Calculated properties

formula, space group, case, functional, atomic volume [Å3/atom], expt.
InBi, P4/nmm, +1% uniaxial strain along [110], DFT-r2SCAN, 31.5, unstrained InBi (P4/nmm): volume 29.88 Å³/atom (diffraction)
Cd2Si2PSbAs2, C2, -, PET-MAD-S 1.6 (machine-learned potential), 24.7, -
ErLi3Pm2S6, "C2/m, no. 12", -, DFT-r2SCAN, 21.2, -
BaCaS2, "R-3m, no. 166", -, r²SCAN+rVV10, 27.5, -
Al6Si5, R-3c, +1% uniaxial strain along [0001], DFT (LDA), 18.8, -
rhombohedral elemental antimony, "R-3m, no. 166", -, rVV10, 33.0, "volume 29.99 Å³/atom (78 K, diffraction)"
InRh5Y6, "Immm, no. 71", -, DFT-r2SCAN, 21.0, -
α-PbO, P4/nmm, -, r²SCAN+rVV10, 19.8, "volume 19.68 Å³/atom (77 K, diffraction)"
r-BN, R3m, -, rev-vdW-DF2, 8.9, BN (F-43m): volume 5.91 Å³/atom (diffraction)
SSeTeZn3, "Cm, no. 8", -, DFT-HSE06, 23.8, -
Be2HgS4Zn, "P-42m, no. 111", -, PET-OMAD-S (machine-learned potential), 17.8, -
Co2Hf2Mn, "Immm, no. 71", -, DFT-r2SCAN, 15.5, -
GaAl4N5, I-4, +3% uniaxial strain along [110], PET-OMat-S (machine-learned potential), 11.0, -
La6MgZn, I4/mmm, -, DFT-r2SCAN, 33.8, -
GeHfN2O, "Cc, no. 9", -, DFT-PBEsol, 17.0, -
HgLi2S2Se2Si, "Fmm2, no. 42", -, DFT-PBEsol, 21.9, -
C6F8O4, P-1, -, HSE06+D3, 12.5, -
Hf2RhZn, Fm-3m, -, DFT-PBEsol, 17.2, -
K2Np3TiO12, R-3m, -, DFT-r2SCAN, 17.1, -
Li4MnSi2O7, Cc, -, r²SCAN+U, 10.3, -
CsKPt3Se4, "Fmm2, no. 42", -, DFT-r2SCAN, 28.7, -
CuNSeSr2, "P4/mmm, no. 123", -, DFT-r2SCAN, 21.2, -
MgGa2S4 (magnesium gallium sulfide), "I-4, no. 82", -, r²SCAN+rVV10, 21.8, MgGa2S4 (C2/c): volume 20.81 Å³/atom (diffraction)
In2AlNSb2, I-4m2, -, DFT (LDA), 25.0, -